Simulation summary

According to r2SCAN, the (0001) surface of La2TeF4 (R-3m) (ending in F over F and La) has a surface energy of 0.68 J/m².
In the lab, YPd3 (Pm-3m) shows a volume of 16.83 Å³/atom (diffraction). According to r2SCAN, L12 YPd3 (Pm-3m) has a volume of 17.2 Å3/atom.
At the r2SCAN+rVV10 level, hexagonal CaAgAs (0001) on InSe (0001) [P-6m2] shows an ideal work of separation (W_sep) of 0.437 J/m² and a shortest interfacial contact distance of 3.06 Å.
At the HSE06 level, a randomly substituted solid solution of InP0.622Sb0.378 (F-43m) shows a calculated Eg (with SOC) of 0.58 eV, a calculated band gap bowing parameter of 1.32 eV and a SOC-corrected bandgap bowing parameter of 1.41 eV.
At the HSE06 level, BAs3N (P1) shows a calculated minimum direct energy gap of 1.74 eV and a calculated Eg (with SOC) of 1.64 eV.
According to HSE06, Sr2MnTaO6 (I4/mmm) has a maximum absolute site-projected moment within Mn spheres of 3.28 μ_B.
According to MS2, the rubidium iridium telluride RbIrTe2 (P-3m1) has an E_f of -0.56 eV per atom.
According to PET-OMat-S (machine-learned potential), Rh2Al2Sn intermetallic (P-3m1) (in the Rh2In2Sn lattice) has a lowest optical phonon frequency at Γ (imaginary shown as negative) of 85.78 cm^-1.
According to PET-MAD-S 1.6 (machine-learned potential), YZrPSe (R3m) has a single-crystal elastic constant C44 of 70.52 GPa, a VRH Poisson's ratio of 0.244, a longitudinal sound speed in the polycrystalline material of 5.453 km/s, a transverse elastic wave velocity in the polycrystal of 3.174 km/s and a θD^el of 377.0 K.
At the r2SCAN level, the bismuth gallium chromium sulfide BiGaCr2S6 (P21/m) shows an average on-site force constant of Bi of 122 N/m, an average on-site force constant of Ga of 181 N/m, an average on-site force constant of Cr of 180 N/m and an average on-site force constant of S of 137 N/m.
According to r2SCAN, Zn2Ga3AlIn2 (Immm) has an E_f of 0.15 eV per atom.
At the HSE03+SOC level, HfW2N3 (R32) shows a DOS within ~0.4 eV of EF of 0.306 states/eV per atom.
At the r2SCAN level, WCoRu intermetallic (Ima2) shows a smallest cobalt–cobalt separation d_min of 2.33 Å and a nearest-neighbour W–Ru distance of 2.47 Å.
According to r2SCAN+rVV10, defect chalcopyrite ZnAl2Se4 (001) on monoclinic Bi2In4S9 (100) has an ideal work of separation (W_sep) of 0.37 J/m², a shortest interfacial contact distance of 2.20 Å and an interface dipole Δ of 0.93 eV.
At the r2SCAN+U level, a (001) slab of perovskite sodium uranate(V) (terminated by 2 O over O, from the bulk band edges) shows a surface ionization potential of 4.90 eV.
At the r2SCAN+SOC level, ScZr2P (Cmcm) shows a DOS within ~0.4 eV of EF of 0.833 states/eV per atom.
At the r2SCAN level, Hf2ZrNi2Pd2P4 (Pm) shows a small-sphere absorption in water over the 400–700 nm range of 13 μm²/μm³ and a small-sphere absorption in water over the 700–1350 nm range of 3.8 μm²/μm³.
At the r2SCAN+rVV10 level, Be4Te3Se (I-42m) shows a net magnetic moment μ of 0.00 μB/atom.
At the HSE06 level, the lanthanum molybdenum nitride LaMoN3 (R-3) shows a calculated minimum direct energy gap of 2.71 eV.
At the r2SCAN level, the potassium hafnium nitride KHf2N3 (Cmcm) shows an electron effective mass of 0.31 m0.
According to r2SCAN, BaSc2O(BO3)2 (R32) has a rigidity modulus of 16.1 GPa, an E-modulus of 44.9 GPa, a Poisson's ratio (μ) of 0.40, a crystal density of 2.82 g/cm^3, a bulk modulus B of 72.4 GPa and a universal elastic anisotropy (AU) of 3.4.
According to r2SCAN, a crystalline Nb3W electrode on HfSiO4, with 7 O/nm² at the interface (remark: a learned potential made the glass; this method failed its lab check) has an effective workfunction Φ_eff of 4.644 eV.
At the r2SCAN level, Hf3Ti2Zn3 intermetallic (Immm) shows an average QTAIM atomic volume of Hf of 18.3 Å3, an average QTAIM atomic volume of Ti of 14.3 Å3 and an average QTAIM atomic volume of Zn of 19.5 Å3.
Experimentally, FeAs (Pnma) has a band gap of 0 eV (metallic, no gap). According to PBEsol+DMFT at 600 K with a fixed double counting, paramagnetic, westerveldite (iron arsenide) has a DMFT gap in the paramagnetic phase of 0.0 eV, a ratio of the DMFT effective mass to the band mass of 2.00, a DMFT Sommerfeld coefficient per mole of formula units of 16.7 mJ/(mol K²), a maximum DMFT instantaneous local moment √⟨m_z²⟩ of 1.85 μ_B and a DMFT persistent local moment of 0.71 μ_B.
At the r2SCAN level, Sr2Ca6Au intermetallic (Fm-3m) shows a volume of 42.9 Å3/atom.
According to r2SCAN, Ba2LaCu2NbO8 (I4/mcm) has a calculated Eg of 0.46 eV.
At the r2SCAN+rVV10 shifted to the HSE06 gap level, Y2PoSe2 (Immm) shows a calculated excess of the optical onset over the energy gap of 0.35 eV, a threshold energy for direct absorption of 10 per micrometer of 2.56 eV, a direct absorption coefficient at 589 nm of 0.00 per μm and an ideal solar conversion efficiency of a 0.5 micron thick PV cell without phonon-assisted absorption of 12.8 %.
At the WC level, MnPtCu2 intermetallic (I4/mmm) ([110] axis strained uniaxially by +4.5%) shows a calculated Eg of 0.00 eV.
According to LDA, the barium tin hafnium oxide Ba3SnHf2O9 (P4/mmm) (P = 1.5 GPa) has an electron effective mass of 0.43 m0.
According to r2SCAN, VFeIrGa intermetallic (F-43m) has an unsigned on-site spin magnetic moment (Fe, w/ SOC) of 2.43 μ_B.
At the r2SCAN+rVV10 level, Ca2ZnBi2 intermetallic (Cmc21) shows a crystal density of 6.42 g/cm^3, an energy relative to competing phases of 8 meV per atom and an E_coh of 3.03 eV per atom.
According to r2SCAN, Ba24Zr3RuO31S (P4mm) has a rigidity modulus of 35 GPa and an E-modulus of 91 GPa.